Calculated properties

Li3ClF6 (space group C2/m)
functional: HSE06 hybrid DFT
calculated band gap: 4.5 eV

Ti (space group P6/mmm), -1.5% biaxial strain in the (0001) plane
functional: GFN1-xTB (tight binding)
energy relative to the unstrained cell: 6.401 meV/atom
mean in-plane stress, positive in tension: -5.080 GPa

Na6TiSi2O9 (space group Cmc21)
functional: r2SCAN meta-GGA
net moment: 0.0 μB per atom

YRu2Si2 (space group I4/mmm)
functional: DFT-LDA
volume: 16 Å³ per atom

BaY2O4 (space group Pnma)
functional: r2SCAN meta-GGA
density: 5.77 g/cm³
energy above competing phases: -29 meV/atom
cohesive energy: 6.68 eV/atom

hexagonal HgO
functional: optB86b-vdW
volume: 17 Å³ per atom
experimental value: HgO (Imm2): volume = 16.13 Å³/atom (diffraction)

ZnSe, -2% uniaxial strain along [111]
functional: HSE06@PBE
calculated band gap: 2.3 eV
experimental value: unstrained ZnSe (cubic, F-43m): band gap = 2.67 eV (300 K)

Li3TlF6 (space group R3)
functional: r2SCAN meta-GGA
electronic permittivity: 2.39
lowest optical vibration at Γ: 124 cm⁻¹
highest vibration at Γ, with the longitudinal shift: 560 cm⁻¹

Na3LiCl4 (space group Pm-3m)
functional: optB88-vdW
remark: doubtful: the cell and its end members may not have kept one structure
energy of mixing from NaCl and LiCl in the Fm-3m structure: 22.67 meV/atom

LiTe2Cl3 (space group C2/m)
functional: r2SCAN+D4
energy of formation: -1.0 eV per atom

AgCdVO4 (space group Cmcm)
functional: r2SCAN+rVV10
density: 5.98 g/cm³
energy above competing phases: -22 meV/atom
cohesive energy: 4.76 eV/atom

hcp Hf
functional: DFT (PBE)
resistivity times mean free path, ρλ (along c): 11.65 10⁻¹⁶ Ω m²

LiIO3 (space group Pna21)
functional: at 0 K, r2SCAN
largest clamped Pockels coefficient r: 6.60 pm/V
clamped n³r over the permittivity along the field in the best direction: 6.67 pm/V
largest clamped n³r: 35.8 pm/V

Li3In2 (space group R-3m), +1.5% shear strain between [1-100] and [0001]
functional: DFT (PBEsol)
resistivity at 300 K: 11 μΩ cm

NbSb2 (space group C2/m)
functional: vdW-DF3-opt2
density: 8.20 g/cm³
energy above competing phases: -88 meV/atom
states at Fermi level: 0.14 per eV per atom
experimental value: density = 8.22 g/cm³ (monoclinic)

MnFeAl (space group P3m1)
functional: r2SCAN meta-GGA
density: 5.76 g/cm³
energy above competing phases: 24 meV/atom
cohesive energy: 4.03 eV/atom
states at Fermi level: 0.35 per eV per atom

Fr2YBr5 (space group P4/mmm)
functional: r2SCAN+rVV10
density: 4.52 g/cm³
energy above competing phases: 40 meV/atom

Sr3Co2O5Cl2 (space group Immm)
functional: r2SCAN+U+rVV10
density: 4.89 g/cm³
energy above competing phases: 9 meV/atom

ordered AlP0.25As0.75 (space group R3m)
functional: PBE+D3
mean electron mass: 0.33 electron masses

WZ AlAs
functional: DFT (PBEsol)
volume: 23 Å³ per atom
experimental value: AlAs (F-43m): volume = 22.67 Å³/atom (diffraction)

TaCoB (space group Pnma)
functional: r2SCAN meta-GGA
remark: the magnetic order is undecided
net moment: 0.1 μB per atom

FeTe3I2 (space group Cmcm)
functional: r2SCAN meta-GGA
density: 4.62 g/cm³
energy above competing phases: 208 meV/atom
cohesive energy: 2.32 eV/atom

KMnO2 (space group P21/m)
functional: r2SCAN+U
density: 3.53 g/cm³
energy above competing phases: -67 meV/atom

Si (space group P6222)
functional: r2SCAN meta-GGA
net moment: 0.0 μB per atom

RuSbS (space group P21/c)
functional: DFT (PBEsol)
lattice constant a: 6.177 Å
lattice constant b: 6.108 Å
lattice constant c: 6.185 Å
density: 7.815 g/cm³
mean distance to the nearest neighbour: 2.402 Å
β of the conventional cell: 111.8 °
experimental value: density = 7.76 g/cm³ (arsenopyrite type, 298 K, X-ray density)

RbAu(SeO4)2 (space group C2/m)
functional: r2SCAN+rVV10
net moment: 0.0 μB per atom

Ca6Ti5GeO18 (space group P21)
functional: r2SCAN meta-GGA
volume: 11 Å³ per atom

GdMnBr (space group P-3m1)
functional: DFT (PBE)
net moment: 0.0 μB per atom

CrHfN (space group P4/nmm), no spin
functional: r2SCAN meta-GGA
bulk modulus: 264 GPa

ZrPdSi (space group F-43m)
functional: PET-OMAD-S (machine-learned potential)
mean lattice thermal conductivity at 300 K: 26.96 W/(m K)
mean lattice thermal conductivity at 300 K with a single isotope of each element: 28.11 W/(m K)

RuNbN2 (space group P-3m1), on the lattice of TaNbN2
functional: r2SCAN meta-GGA
calculated band gap: 0.0 eV

Sb4Se3S3 (space group Pmn21), sheet, 1 layer
functional: SevenNet-l3i5+D3(BJ) (machine-learned potential)
cleavage energy: 0.6 J/m²